First-principles data

Within GW (G₀W₀@PBEsol), K<sub>2</sub>TiCl<sub>2</sub>I<sub>4</sub> in C2/m is found to have a calculated bandgap of 2.55 eV.

Within r2SCAN meta-GGA, Sc<sub>2</sub>TaCo<sub>2</sub> in Cmmm is found to have a calculated bandgap of 0.00 eV.

Al3B4N7 in R3m was studied in PBEsol+D3(BJ), where its calculated bandgap equals 2.99 eV.

Within revPBE, RbCuZrS<sub>3</sub> in Cmcm is found to have a calculated bandgap of 0.67 eV. In the lab, it shows a band gap of 1.44 eV (diffuse reflectance).

MgZr<sub>3</sub>As in Pm-3m was studied in HSE06 hybrid DFT, where its calculated bandgap equals 0.00 eV.

HgMgC<sub>4</sub>N<sub>4</sub>S<sub>4</sub> in I-4 was studied in DD-r2SCANH, where its calculated bandgap equals 4.92 eV.

Within HSE06 hybrid DFT, BaSr<sub>3</sub>Mg<sub>8</sub>N<sub>8</sub> in P2/m is found to have a calculated bandgap of 2.63 eV.

rock salt BaSe in Fm-3m (using the r2SCAN-rVV10 relaxed structure) was studied in HSE06 hybrid DFT, where its calculated bandgap equals 2.81 eV. In experiments on it, the band gap is 3.42 eV (NaCl type, single crystal, 2 K, indirect, X conduction band to Gamma valence band).

Within GLLB-SC, Ca2BiNbO6 in C2/m (-2% uniaxial strain along [010]) is found to have a calculated bandgap of 3.64 eV.

the CdS (100) surface in P4<sub>2</sub>/mnm (film 10.6 angstroms in thickness) was studied in HISS, where its calculated bandgap equals 2.93 eV. Experiment gives bulk CdS (P63mc) a band gap of 2.42 eV (bulk).

Within HISS, KNaCdSiS<sub>2</sub>Se<sub>2</sub> in P1 is found to have a calculated bandgap of 2.88 eV.

Sr<sub>2</sub>CaO<sub>3</sub> in P-3m1 was studied in HSE06 hybrid DFT, where its calculated bandgap equals 4.86 eV.